DFT results

HfZrNb2 (Cmm2) by r2SCAN -> density of states within about 0.4 eV of the Fermi level 1.383 states/eV per atom
La2ScPt4Ga3 (P-4m2) by r²SCAN+SOC -> density of states within about 0.4 eV of the Fermi level 0.631 states/eV per atom
Fe3SnC (Pm-3m), In_{Sn}, substitution level 1/8 by HSE06 (remark: doubtful: the cells may be in different spin or electronic states, so their differences needn't come from the stated change) -> density of states within about 0.4 eV of the Fermi level 0.303 states/eV per atom
Sr2Pt6BSb (R-3m) by BEEF-vdW -> density of states within about 0.4 eV of the Fermi level 0.337 states/eV per atom
hafnium diarsenide (Pnma) by LAK -> density of states within about 0.4 eV of the Fermi level 0.117 states/eV per atom
CMn2 (C2/m), AFM ↑↓↑↓ by MGGAC -> density of states within about 0.4 eV of the Fermi level 0.596 states/eV per atom, largest spin moment on one atom 2.724 μB
Mg5Ag5Zn2 (C2/m) by HSE06 -> density of states within about 0.4 eV of the Fermi level 0.253 states/eV per atom
PtSbSe (P213) by PBEsol -> density of states within about 0.4 eV of the Fermi level 0.431 states/eV per atom, shear modulus (Hill average) 42.80 GPa, Young's modulus (Hill average) 114.2 GPa, elastic constant C11 186.4 GPa, elastic constant C12 79.42 GPa, elastic constant C44 36.86 GPa
2H-tantalum diselenide, Zr_{Ta}, doped with 12.5% zirconium by r²SCAN+rVV10 (remark: doubtful: the cells may differ in a second way, such as a distortion that only some of them made, so their differences needn't come from the stated change) -> density of states within about 0.4 eV of the Fermi level 0.514 states/eV per atom
Zr3Ti2Sb3 (P63/mcm) by r²SCAN+rVV10 -> density of states within about 0.4 eV of the Fermi level 0.834 states/eV per atom
ScZrTi2P2 (I4mm), neutral P vacancy (next to 4 Sc, 4 Ti and 1 Zr), 30-atom cell by r²SCAN+D3(BJ) -> density of states within about 0.4 eV of the Fermi level 0.707 states/eV per atom
HfRhSn (P-62c), neutral V_{Rh} (9-fold site), 36-atom supercell by HSE06 -> density of states within about 0.4 eV of the Fermi level 0.268 states/eV per atom
ZrSc5Fe4Cu2 (I4/mmm) by r2SCAN (remark: doubtful: the average over energy may be far from the value at the Fermi level itself, and can even change the other way) -> density of states within about 0.4 eV of the Fermi level 0.570 states/eV per atom
VTa4HfC6 (P-3m1) by r2SCAN -> density of states within about 0.4 eV of the Fermi level 0.340 states/eV per atom
ZrMnZn3Cu (R3m) by rMS-RPBEl -> density of states within about 0.4 eV of the Fermi level 0.563 states/eV per atom, spin polarisation near the Fermi level -85.48 %, largest spin moment on one atom 3.202 μB
In3Ga3N5As (Cm), O_{N} (site 4 of 5), substitution level 1/15 by r2SCAN -> density of states within about 0.4 eV of the Fermi level 0.050 states/eV per atom
cadmium(II) oxide (Fm-3m), Na_{Cd}, doped with 12.5% sodium by HSE06 -> density of states within about 0.4 eV of the Fermi level 0.434 states/eV per atom
HfTi4NbN6 (Pm) by r2SCAN -> density of states within about 0.4 eV of the Fermi level 0.394 states/eV per atom
L12 Ni3Fe by LDA -> density of states within about 0.4 eV of the Fermi level 0.975 states/eV per atom, spin polarisation near the Fermi level -57.13 %, largest spin moment on one atom 2.779 μB [lab value: ordered moment = 2.97 μB (for Fe, neutron diffraction)]
orthorhombic lanthanum cuprate, Hf_{Cu}, substitution level 1/4 by r2SCAN -> density of states within about 0.4 eV of the Fermi level 0.106 states/eV per atom
LaCeCu2Si2 (P-6m2), 2:2 superlattice by TASK -> density of states within about 0.4 eV of the Fermi level 0.817 states/eV per atom, spin polarisation near the Fermi level 62.48 %, largest spin moment on one atom 0.737 μB
ScV4Al8 (I4/mmm) by PBEsol -> density of states within about 0.4 eV of the Fermi level 0.711 states/eV per atom
WSn3S7Te (Pm) by r²SCAN+rVV10 -> density of states within about 0.4 eV of the Fermi level 0.205 states/eV per atom
PtNi3 (I4/mmm), spins antiparallel between neighbouring (100) planes by SCAN+rVV10 -> density of states within about 0.4 eV of the Fermi level 1.458 states/eV per atom, largest spin moment on one atom 0.636 μB